Calculated properties

Crystal & Symmetry & Case & Theory & Remark & Result & experimental value \\
\hline
marcasite iron disulfide & - & under 2 GPa pressure & DFT (LDA) & - & volume per atom 13 Å3/atom & FeS2 (Pnnm) at ambient pressure: volume 13.61 Å³/atom (diffraction) \\
Bi3InMo2O12 & C2/c, no. 15 & temperature: 300 K & DFT-r2SCAN & - & phonon thermal conductivity in the a direction inside one 100 nm grain 1.2 W/(m K); lattice thermal conductivity along the b axis within a single 100 nm grain 0.94 W/(m K); lattice thermal conductivity κL of an individual 100 nm crystallite along the c axis 1.7 W/(m K) & - \\
BiCuNiS3 & P2_12_12_1, no. 19 & - & DFT-r2SCAN & - & n-type DOS effective mass 1.0 m_0; conduction band effective density of states Nc at 300 K 2.5e+19 cm⁻³; splitting between the lowest and second-lowest conduction bands 0.18 eV; mh* 1.4 m_0; density of states effective mass of holes 2.8 m_0; effective density of states in the valence band at 300 K 1.2e+20 cm⁻³ & - \\
B11 TiAu & P4/nmm, no. 129 & - & DFT-PBEsol & - & calculated density 12.37 g/cm³; energy relative to the most stable decomposition products -10 meV atom⁻¹; density of states at the Fermi energy 0.51 per eV per atom & - \\
Sr2CoUO6 & P2_1/c, no. 14 & temperature: 300 K & r²SCAN+U & - & frequency below which phonons contribute 50% of κL 53 1/cm; frequency below which phonons contribute 90% of κL 434 1/cm & - \\
Hf3ZrO8 & P1 & - & DFT-r2SCAN & - & orientation-averaged linear expansion coefficient α(300 K) 6.8 ppm/K; average linear thermal expansion coefficient between 300 and 1000 K 8.0 ppm/K; fully quasi-harmonic thermal expansion coefficient at 300 K 7.1 ppm/K; mode-averaged Grüneisen parameter ⟨γ⟩ at T = 300 K 1.55; thermal pressure coefficient at 300 K 4.3 MPa/K; ΔVZP/V_static 0.63 % of volume & - \\
Bi2NiO6 & P312, no. 149 & - & r²SCAN+U & - & modulus of rigidity (G) 58 GPa; Young's modulus 152 GPa & - \\
KLaTe4 & P4/nbm, no. 125 & - & r²SCAN+rVV10 & - & mn* parallel to the (001) plane 0.36 m_0; electron m* (∥ c) 8.1 m_0 & - \\
SrHBr(001) [P4/nmm]/BaSnO3(100) [Pm-3m] interface & - & - & r²SCAN+rVV10 with HSE06 band edges & - & barrier height for holes going from the film to the substrate -1.01 eV; barrier height for electrons going from the substrate to the film 1.18 eV & - \\
Y3NiPt2Zn3 & P-62m, no. 189 & - & DFT-r2SCAN & - & B0 105 GPa & - \\
Ga2TeS2 & Cc & F on S's site, site 4a at 0.19 0.09 0.61, in the growth that favours it most & r²SCAN+rVV10 with HSE06 band edges & - & E_form (EF at midgap) 1.03 eV & - \\
amorphous 83SiO2-10.5P2O5-6.4Li2O (mol%) & - & - & r²SCAN+rVV10 & a learned potential made the glass & κ_min (Cahill-Pohl, 300 K) 1.0 W/(m K); Cahill–Pohl κ_min in the high-temperature limit 1.1 W/(m K); longitudinal sound velocity 5.40 km s⁻¹; transverse speed of sound 3.30 km s⁻¹ & - \\
RuIrS4 & P2_1/c, no. 14 & - & DFT-HSE06 & - & largest magnitude of the magnetisation integrated over one S-centred atomic sphere 0.21 Bohr magnetons & - \\
Rb2MnCl5 & I4mm, no. 107 & - & r²SCAN+U+rVV10 shifted to the HSE06 gap & - & n∞ 1.80; high-frequency dielectric constant 3.25; RI at 589 nm 2.15; static electronic birefringence 0.182; birefringence at 589 nm 0.377; optical absorption edge at 1 μm⁻¹ (direct transitions only) 2.21 eV & - \\
LaYPtGe & Amm2 & - & DFT-PBEsol & - & calculated density 8.646 g/cm³; mean nearest-neighbour (NN) spacing 2.866 angstrom; lattice constant a 4.306 angstrom; unit-cell parameter b 4.032 angstrom; c 10.96 angstrom; average distance from the Pt site to its 3 nearest neighbors 2.819 angstrom & - \\
indium monoxide (InO) & I4/mmm, no. 139 & - & DFT-r2SCAN & - & modulus of rigidity (G) 27 GPa; Young's modulus 75 GPa & - \\